Simulation summary

crystal, space group, case, theory, remark, result, experiment
ferrous hydrazinium sulfate, P-1, -, r2SCAN+U+rVV10, -, atomic volume 8.5 Å^3/atom, "volume 8.78 Å³/atom (120 K, diffraction)"
Cu4Mo5O17, P-1, -, r2SCAN with spin–orbit coupling, "The undoped crystal's own electrons and holes change the coefficient by 10 μV/K or more up to 10¹⁸ per cm³ at 600 K and up to 10²⁰ at 900 K, and the second set's often at heavier doping and lower temperature too. Those values, of which some even have their sign reversed, hang on the gap, and on giving electrons and holes the same relaxation time. r2SCAN usually makes a gap too narrow. HSE06 gives these bands a gap of 1.66 eV; The holes are so heavy that they may hop rather than move in bands, which the calculation assumes", "S (undoped, 600 K) -245 μV/K; S (undoped, 900 K) -196 μV/K", -
ScAl3O6, Cm, -, HSE06, -, calculated Eg 6.13 eV, -
Ti4AgGa5, P4/mmm, -, r2SCAN, -, "resistivity × MFP, worst axis 18.9 ×10⁻¹⁶ Ω m²", -
cubic BaSnO3, Pm-3m, -, r2SCAN, -, optical dielectric constant calculated with r2SCAN 4.31, "electronic permittivity 3.3 (single crystal, 298 K, flux-grown)"
C6H6AlIO2, P-1, -, r2SCAN+D3(BJ), -, atomic volume 12.1 Å^3/atom, -
La2YScO6, R3, "strontium-for-lanthanum substitution (site 2 of 2), 1 out of 6", PBEsol+U, -, calculated largest gap near EF 3.901 eV; calculated E_gap (HOMO-LUMO) 0.000 eV, -
Sn2Ge2Se3Te, Pm, +4.5% uniaxial strain parallel to [010], r2SCAN+rVV10, -, energy difference ΔE with respect to the unstrained lattice 7.802 meV per atom; uniaxial stress (tension positive) 2.039 GPa, -
(CH3F)2(Cl2), P21/c, -, rev-vdW-DF2, -, crystallographic density Dx 1.47 g/cm3; signed distance to the hull of all other phases (positive above) 268 meV per atom, -
Co (0001)/MgF2 (101), -, -, r2SCAN+rVV10, this method failed a lab check: a work of adhesion's change between two substrates, work of separation W_sep 0.54 J m⁻²; adhesion energy Wad (capped at twice the metal's surface energy) 0.54 J m⁻²; contact angle θ 142 deg, -
Ba3MnN3, P63/m, "(10-11) surface, ending in Ba over Ba and N", r2SCAN, -, "average surface energy 0.54 J m⁻²; average of the principal surface stresses (mean of both faces, tension positive) 0.0 N/m", -
MnP-type rhodium monoarsenide, -, -, r2SCAN, -, plasma frequency ωp 3.2 eV; rms Fermi velocity √⟨v_F²⟩ 0.38 ×10⁶ m/s; total DOS at the Fermi level (both spins) 0.42 per eV per atom; λe-ph 0.44; transport electron-phonon coupling constant 0.48; phonon energy at which the cumulative transport electron-phonon coupling reaches half its total 15 meV, -
AlTiTeOx glass (Al:Ti:Te = 35:7:58), -, -, r2SCAN+rVV10, a learned potential made the glass; this method failed its lab check; its conductivities tend to be low, κAF at 300 K 0.568 W/mK; thermal diffusivity coefficient at 300 K 0.269 mm²/s, -
Hf2TiC2, C2/m, -, r2SCAN, -, Hf 5d contribution to N(EF) in states per eV per Hf atom 0.37; Ti 3d contribution to N(EF) in states per eV per Ti atom 0.69; C 2p contribution to N(EF) in states per eV per C atom 0.082, -
PrIrIn5, P4/mmm, -, r2SCAN, -, reflectivity at 450 nm 55 %; reflectivity at 550 nm 55 %; reflectivity at 633 nm 56 %; reflectivity at 650 nm 56 %, -
W2RhZn, Pmma, -, r2SCAN, -, atomic volume 14.8 Å^3/atom, -